Simulation summary

Within r2SCAN+rVV10, the 121Sb Mössbauer resonance in cubic LiCs2SbBr6 (space group Fm-3m) is found to have an isomer shift against InSb (Sb) of -9.84 mm/s and a quadrupole coupling (Sb) of 0.00 mm/s.

Y4Ti3O12 (space group P-1) was studied in DFT-r2SCAN, where its gap slope with pressure equals -5.0 meV/GPa, its calculated gap slope with log volume equals 0.68 eV, its calculated least direct gap slope with log volume equals 0.09 eV and its hydrostatic bulk modulus equals 138 GPa.

tetragonal Sn2Rh (space group I4/mcm) was studied in RPBE, where its lattice constant a equals 6.544 Å and its lattice constant c equals 5.804 Å. As measured, it has a = 6.398, c = 5.643 Å (CuAl2 type, quenched from above 500 C).

Within rVV10, monoclinic SbS2 (space group C2/m) (+1% biaxial strain in the (001) plane, other dimensions held) is found to have an energy relative to the unstrained cell of 1.344 meV/atom and a mean in-plane stress, positive in tension of 0.860 GPa.

monoclinic VRaF6 (space group C2/m) was studied in r2SCAN+U, where its Curie Weiss temperature equals 0.58 K.

Within DFT-PBEsol, cubic InPd3 (space group Pm-3m) (+0.8% uniaxial strain along [111]) is found to have a volume of 15.7 Å³ per atom.

Within r2SCAN+rVV10, the ZrMo2(100)/AgAuF4(100) interface (remark: this method failed a lab check: work of separation) is found to have a work of separation of 6.93 J/m².

Within r2SCAN+U, monoclinic CoNi4O8 (space group C2/m) is found to have a volume of 10.0 Å³ per atom.

Within DFT-HSE06, trigonal IrNaTe2 (space group P-3m1) is found to have a calculated band gap of 1.18 eV.

Within r2SCAN+rVV10, monoclinic SnBaTe2 (space group P2_1/c) (at 300 K) is found to have a median speed (heat carriers along the worst direction) of 0.74 km/s and a median lifetime (heat carriers along the worst direction) of 6.1 ps.

monoclinic Sn2RhLa4 (space group P2_1/m) was studied in DFT-r2SCAN, where its net moment equals 0.05 μB per atom.

Within r2SCAN+rVV10, tetragonal Al2Se3 (aluminum selenide) (space group I4_1md) is found to have a volume of 27.2 Å³ per atom. In experiments on Al2Se3 (Cc), the volume is 24.63 Å³/atom (diffraction).

CaMg2F6 (space group C2/m) was studied in DFT-r2SCAN, where its bulk modulus equals 72 GPa.

Calcium on the zinc site in minrecordite (CaZnC2O6) (in the growth that favours it most) was studied in r2SCAN with HSE06 band edges (remark: further charges may be stable), where its formation energy with Fermi level at valence band top (charge 0) equals 0.42 eV.

orthorhombic Ga3W2Ti (space group Cmmm) was studied in WC (remark: doubtful: it includes the strain energy of another functional's geometry), where its energy of formation equals -0.04 eV per atom.

orthorhombic SnBa2CsS4 (space group Cmcm) was studied in r2SCAN+rVV10, where its absorption of a small sphere in water (400 to 700 nm) equals 1.9 μm²/μm³ and its absorption of a small sphere in water (700 to 1350 nm) equals 13 μm²/μm³.

The (301) face of tetragonal Pt5Co4 (space group I4/mmm) was studied in DFT-r2SCAN, where its surface energy equals 1.76 J/m².

Within DFT-r2SCAN, tetragonal Ni7Mn3Ge2 (space group I4/mmm) is found to have a reflectance (450 nm) of 55 %, a reflectance (550 nm) of 57 %, a reflectance (633 nm) of 56 % and a reflectance (650 nm) of 56 %.

Within DFT-PBEsol, VRu7 (space group Fm-3m) (on the lattice of VNi7) is found to have a shear modulus (Hill average) of 345.4 GPa, a Young's modulus (Hill average) of 910.5 GPa, an elastic constant C11 of 1104 GPa, an elastic constant C12 of 700.3 GPa, an elastic constant C44 of 494.7 GPa and a Poisson's ratio (Hill average) of 0.318.

hexagonal Rh6LaSi4 (space group P-6m2) was studied in DFT-r2SCAN, where its nearest neighbours (Rh–Si) equals 2.42 Å and its nearest neighbours (La–Rh) equals 3.10 Å.

Sr3AlHO4 (space group I4/mcm) was studied in DFT-r2SCAN, where its rms displacement along one axis at 0 K (Sr) equals 0.040 Å, its rms displacement along one axis at 0 K (Al) equals 0.043 Å, its rms displacement along one axis at 0 K (O) equals 0.063 Å and its rms displacement along one axis at 0 K (H) equals 0.143 Å.

rhombohedral Ta2CTe2 (space group R-3m) was studied in r2SCAN+rVV10 (remark: metallic, and in good metals electrons carry most of the heat), where its bulk over shear modulus equals 1.99, its longitudinal sound speed equals 3.10 km/s, its transverse sound speed equals 1.70 km/s, its mean sound speed equals 1.90 km/s, its Debye temperature equals 208 K and its minimum lattice thermal conductivity equals 0.49 W/(m K).

Within r2SCAN+rVV10 shifted to the HSE06 gap, tetragonal PtTl2BrCl5 (space group I4mm) is found to have a refractive index at 589 nm (across c) of 2.29 and a refractive index at 589 nm (along c) of 2.35.

PdPtSn2S8 (space group P-1) was studied in HSE06+D3(BJ), where its lowest optical phonon at the zone centre (negative if imaginary) equals 78.17 cm⁻¹.

monoclinic Ca3SiN3F (space group C2/c) was studied in r2SCAN shifted to the HSE06 gap, where its refractive index at long wavelengths equals 2.04, its electronic permittivity equals 4.17, its refractive index at 589 nm equals 2.11, its birefringence at long wavelengths equals 0.072, its birefringence at 589 nm equals 0.086 and its Abbe number equals 22.

orthorhombic PdCoSrP2 (space group Cmme) was studied in DFT-r2SCAN, where its calculated band gap equals 0.00 eV.

Within DFT-HSE06, trigonal Cr2FeCsO8 (space group P-3) is found to have a sizes of the largest moments within atomic spheres (Fe) of 4.04 μB.

rhombohedral Pa2ThO7 (space group R-3m) was studied in DFT-r2SCAN, where its volume equals 13.9 Å³ per atom.

orthorhombic SnMnRb2Se4 (space group Fddd) was studied in r2SCAN+rVV10, where its field gradient Vzz (Rb) equals 2.39 ×10²¹ V/m², its field gradient's asymmetry (Rb) equals 0.97, its quadrupole coupling size (Rb) equals 7.73 MHz, its highest NQR line (Rb) equals 4.43 MHz, its field gradient Vzz (Mn) equals -0.47 ×10²¹ V/m² and its field gradient's asymmetry (Mn) equals 0.24.

A nitrogen substitutional on oxygen in orthorhombic Hf2Al2Ca2O9 (space group Pbcn) (site 4c at 0 0.48 0.25) was studied in r2SCAN with HSE06 band edges, where its zero phonon line (electron capture at charge 0) equals 4.35 eV.

orthorhombic PtPdTi2 (space group Cmmm) was studied in DFT-r2SCAN, where its interband ε2 (0.5 eV) equals 52, its interband ε2 (0.75 eV) equals 38, its interband ε2 (1 eV) equals 36, its interband ε2 (1.25 eV) equals 33, its interband ε2 (1.5 eV) equals 29 and its interband ε2 (2 eV) equals 18.

Within DFT-r2SCAN, orthorhombic AlGaCa3 (space group Cmcm) is found to have a quadrupole coupling size (Al) of 1.58 MHz and a highest NQR line (Al) of 0.473 MHz.